First-principles data

PBEsol run on ordered Hf0.5Ti0.5Si2 in F222, orthorhombic finished: mean atomic volume = 14.8 A^3/atom
r2SCAN+rVV10 run on KGeBr3 in Cc, monoclinic finished: mean atomic volume = 33.1 A^3/atom
r2SCAN run on cubic perovskite CaZrO3 finished: mean atomic volume = 13.9 A^3/atom; vs lab value: volume = 12.99 Å³/atom (diffraction)
Tersoff (force field) run on wurtzite ZnO in P63mc, -1.5% biaxial strain in the (0001) plane finished: mean atomic volume = 11.6 A^3/atom; vs lab value: unstrained ZnO (P63mc): volume = 11.90 Å³/atom (293 K, diffraction)
r2SCAN run on PrPt6B2 in P6/mmm, hexagonal finished: mean atomic volume = 16.1 A^3/atom
PBE run on HfAl in P-6m2, hexagonal, -2% [1-100] uniaxial strain finished: mean atomic volume = 19.5 A^3/atom
r2SCAN run on La2Th in R3m, rhombohedral finished: mean atomic volume = 35.3 A^3/atom
SevenNet-0 (machine-learned potential) run on Nb2W2C3 in I4/mmm, tetragonal finished: mean atomic volume = 12.3 A^3/atom
PBE run on ordered Ge1.5Sn1.5N4 in R3, rhombohedral finished: mean atomic volume = 13.5 A^3/atom
PBE run on Ba2LaAl3 in P63/mmc finished: mean atomic volume = 31.2 A^3/atom
PBEsol run on fluorite-type SrCl2 in Fm-3m finished: mean atomic volume = 27.5 A^3/atom; vs lab value: volume = 28.23 Å³/atom (diffraction)
PBE run on AlB2-type NbB2 finished: mean atomic volume = 9.4 A^3/atom
GFN1-xTB (tight binding) run on cubic GaP, at 2 GPa finished: mean atomic volume = 21.9 A^3/atom; vs lab value: GaP (F-43m) at ambient pressure: volume = 20.24 Å³/atom (diffraction)
r2SCAN+rVV10 run on AlSbO3 in R3m, rhombohedral finished: mean atomic volume = 11.3 A^3/atom
r2SCAN+rVV10 run on NaCu2S2 in R-3m finished: mean atomic volume = 17.8 A^3/atom
PBE run on Mn4Mo3O13 in I-42m finished: mean atomic volume = 16.6 A^3/atom
r2SCAN+rVV10 run on antifluorite Rb2Te in Fm-3m, cubic finished: mean atomic volume = 50.7 A^3/atom
r2SCAN+rVV10 run on KV2F6 in Ima2 finished: mean atomic volume = 15.5 A^3/atom
r2SCAN run on NaMgN in Pbcm, orthorhombic finished: mean atomic volume = 13.6 A^3/atom
vdW-DF-cx run on AsP in Pnma, orthorhombic finished: mean atomic volume = 20.2 A^3/atom
PET-OMAD-S (machine-learned potential) run on wurtzite ZnTe in P63mc, hexagonal, at 1.5 GPa finished: mean atomic volume = 27.2 A^3/atom; vs lab value: ZnTe (P63mc) at ambient pressure: volume = 27.59 Å³/atom (diffraction)
MACE-MPA-0 (machine-learned potential) run on LaCuO2 in C2/m, monoclinic finished: mean atomic volume = 18.4 A^3/atom; vs lab value: LaCuO2 (R-3m): volume = 18.10 Å³/atom (diffraction)
LDA run on rutile-type RuO2 finished: mean atomic volume = 10.1 A^3/atom; vs lab value: volume = 10.46 Å³/atom (diffraction)
r2SCAN run on HfTaVC2 in R3m, rhombohedral finished: mean atomic volume = 12.5 A^3/atom
r2SCAN+rVV10 run on Rb3AuSn4 in Pmmn, orthorhombic finished: mean atomic volume = 38.3 A^3/atom
r2SCAN run on Nb3PdB6 in Pmmn, orthorhombic finished: mean atomic volume = 9.9 A^3/atom
r2SCAN run on SnPo2 in P-3m1, trigonal finished: mean atomic volume = 34.4 A^3/atom
PBE run on NaSrHg2Pb2 in P-6m2, hexagonal finished: mean atomic volume = 30.3 A^3/atom
r2SCAN run on BaThAt6 in R3, rhombohedral finished: mean atomic volume = 56.6 A^3/atom
r2SCAN run on Rb2GeF6 in P-3m1, trigonal finished: mean atomic volume = 15.6 A^3/atom; vs lab value: volume = 15.61 Å³/atom (diffraction)
r2SCAN+rVV10 run on Fr2SnBi2 in C2/m, monoclinic finished: mean atomic volume = 44.7 A^3/atom
r2SCAN+rVV10 run on NaSnSe2 in R-3m, rhombohedral finished: mean atomic volume = 24.6 A^3/atom